DFT results

crystal & space group & system & functional & remark & result & lab value \\
\hline
O$_6$RhSbSr$_2$ & P2$_1$/c & substitutional tungsten on the antimony site (W$_{Sb}$) & HSE06 hybrid DFT & - & E(1+/0) - E$_{VBM}$ 1.93 eV; donor ionization energy (1+/0) 0.10 eV & - \\
Cs4Cd6S9 & P1 & - & the Bethe-Salpeter equation (on r²SCAN's bands) & - & E(first bright exciton) − E(S$_1$) 372 meV; energy of the first non-dark singlet exciton relative to the lowest singlet 0.000 meV; exciton singlet–triplet splitting 691.6 meV & - \\
cubic TiN (100) deposited on rhombohedral NaTmS$_2$ (10$\bar{1}$1) & - & - & r²SCAN+rVV10 & this method failed a lab check: work of separation & W$_{sep}$ 0.491 J/m^2 & - \\
CZGeSe (Cu$_2$ZnGeSe$_4$) & Pmn2$_1$ & - & PET-OMAD-S (machine-learned potential) & - & cell volume per atom 21.4 A^3/atom & Cu2ZnGeSe4 (I-42m): volume 21.73 Å³/atom (diffraction) \\
ordered AgTe$_{0.5}$S$_{1.5}$ & Cc & - & r2SCAN meta-GGA & - & average on-site force constant of Ag 38 N/m; average on-site force constant of Te 189 N/m; average on-site force constant of S 104 N/m & - \\
K$_4$Au$_2$BiAs (potassium gold bismuth arsenide) & Amm2 & - & r²SCAN+rVV10 & - & n(Bi 6p) per atom summed over filled states 4.4; normalized first moment of the occupied Bi 6p projected density of states about the VBM -1.33 eV; n(As 4s) per atom summed over filled states 1.8; normalized first moment of the occupied As 4s projected density of states about the VBM -9.98 eV; n(As 4p) per atom summed over filled states 4.4; normalized first moment of the occupied As 4p projected density of states about the VBM -1.59 eV & - \\
NiIrIn2 & P4/mmm & - & r2SCAN meta-GGA & - & formation enthalpy -0.12 eV per atom & - \\
As$_2$BaGeO$_8$ & C2/m & evaluated at temperature T = 300 K & r2SCAN meta-GGA & - & phonon frequency below which 50% of the heat is carried 68 1/cm; phonon frequency below which 90% of the heat is carried 322 1/cm & - \\